{"compound": "Fe2Rh5Cu", "space_group": "I4/mmm", "method": "PET-OMat-S (machine-learned potential)", "formation energy [eV per atom]": 0.00}
{"compound": "monoclinic GaTe", "method": "r2SCAN+rVV10", "formation energy [eV per atom]": -0.42, "lab value": "formation enthalpy = -78.8 kJ/mol (298 K, calorimetry)"}
{"compound": "NbMo3", "space_group": "Fm-3m", "method": "MACE-MPA-0 (machine-learned potential)", "formation energy [eV per atom]": -0.08}
{"compound": "V5IrGa2", "space_group": "I4/mmm", "method": "r2SCAN+rVV10", "remark": "doubtful: it includes the strain energy of another functional's geometry", "formation energy [eV per atom]": -0.25}
{"compound": "W2TiC3", "space_group": "I4/mmm", "method": "vdW-DF2", "formation energy [eV per atom]": -0.21}
{"compound": "Y2BiSb", "space_group": "I4_1/amd", "method": "r2SCAN+rVV10", "formation energy [eV per atom]": -1.27}
{"compound": "Ta2RhAl3", "space_group": "P6_3/mmc", "method": "r²SCAN", "formation energy [eV per atom]": -0.63}
{"compound": "RbHP2O6", "space_group": "C2/c", "method": "r²SCAN", "formation energy [eV per atom]": -2.17}
{"compound": "ScSbTe3", "space_group": "R-3", "method": "r2SCAN+D4", "formation energy [eV per atom]": -0.69}
{"compound": "Ca2YAgSe4", "space_group": "P2/m", "method": "HSE06", "formation energy [eV per atom]": -1.78}
{"compound": "IrSi", "space_group": "P2_1/c", "method": "optB88-vdW", "remark": "doubtful: it includes the strain energy of another functional's geometry", "formation energy [eV per atom]": -0.48, "lab value": "IrSi (Pnma): formation enthalpy = -127.6 kJ/mol (powder, high-temperature mixing calorimetry)"}
{"compound": "Y6ZnGeN8", "space_group": "P-42m", "method": "r2SCAN+D3(BJ)", "formation energy [eV per atom]": -1.24}
{"compound": "NaNd3GeS7", "space_group": "P6_3", "method": "r²SCAN", "formation energy [eV per atom]": -1.80}
{"compound": "CsCl-type LaIn", "space_group": "Pm-3m", "method": "PET-MAD-S 1.6 (machine-learned potential)", "formation energy [eV per atom]": -0.60}
{"compound": "BaLa2ZnS5", "space_group": "I4/mcm", "method": "r2SCAN+D4", "formation energy [eV per atom]": -2.27}
{"compound": "WO3", "space_group": "I23", "method": "r2SCAN+U", "formation energy [eV per atom]": -2.20, "lab value": "WO3 (P21/c): formation enthalpy = -201.45 kcal/mol (298 K, yellow form)"}